Simulation summary

half-Heusler YPtSb (-0.75% uniaxial strain along [111]) was studied in PBEsol, where its V/N equals 23 A^3/atom. As measured, unstrained YPtSb (F-43m) has a volume of 23.05 Å³/atom (diffraction).